First-principles data

Q: What does r²SCAN give for orthorhombic La$_3$Zn$_2$Sn$_2$ (#71)?
A: The volume per atom is 28.6 Å³ per atom.

Task: estimate the r²SCAN result for monoclinic MgAgAu$_2$Zn (#11).
Answer: volume per atom 16.8 Å³ per atom

Q: What does r²SCAN give for cubic Rh$_2$CrGa (#225)?
A: The volume per atom is 13.6 Å³ per atom.

Q: What does r²SCAN give for monoclinic Bi$_4$In$_6$Ga$_6$O$_{21}$ (#8)?
A: The volume per atom is 13.7 Å³ per atom.

Task: estimate the rMS-RPBEl result for rock-salt SnSe (Fm-3m) (+1.5% biaxial strain in the (111) plane).
Answer: volume per atom 27.8 Å³ per atom
In experiments on unstrained SnSe (Fm-3m), the volume is 27.27 Å³/atom (diffraction).

Q: What does rVV10 give for Ag2Ga2Se3Te (R3m)?
A: The volume per atom is 27.9 Å³ per atom.

Q: What does PET-OMat-S (machine-learned potential) give for hexagonal NbCo$_2$ (#194) (biaxially strained by -0.8% in the (0001) plane)?
A: The volume per atom is 12.5 Å³ per atom.
Experimentally, unstrained NbCo2 (Fd-3m) has a volume of 12.95 Å³/atom (diffraction).

Task: estimate the HSE06 result for monoclinic ordered In$_{0.5}$Al$_{0.5}$P$_{0.5}$As$_{0.5}$ (#9).
Answer: volume per atom 24.1 Å³ per atom

Q: What does r²SCAN give for hexagonal CeNi$_4$B (#191)?
A: The volume per atom is 12.3 Å³ per atom.

Task: estimate the r²SCAN result for monoclinic Bi$_2$SSe$_2$ (#12).
Answer: volume per atom 30.1 Å³ per atom

Q: What does r²SCAN give for orthorhombic PtAu$_5$ (#65)?
A: The volume per atom is 17.3 Å³ per atom.

Q: What does PBEsol give for Cs4TlBr5 (I4)?
A: The volume per atom is 44.3 Å³ per atom.

Q: What does r2SCAN+rVV10 give for monoclinic SrPt$_2$SnBi (#11)?
A: The volume per atom is 24.1 Å³ per atom.

Q: What does HSE06 give for 1:2 ordered perovskite Ba$_3$MgTa$_2$O$_9$?
A: The volume per atom is 13.7 Å³ per atom.
As measured, it has a volume of 13.65 Å³/atom (diffraction).

Task: estimate the HSE06 result for SrMg2Cu2 (Fmmm).
Answer: volume per atom 22.9 Å³ per atom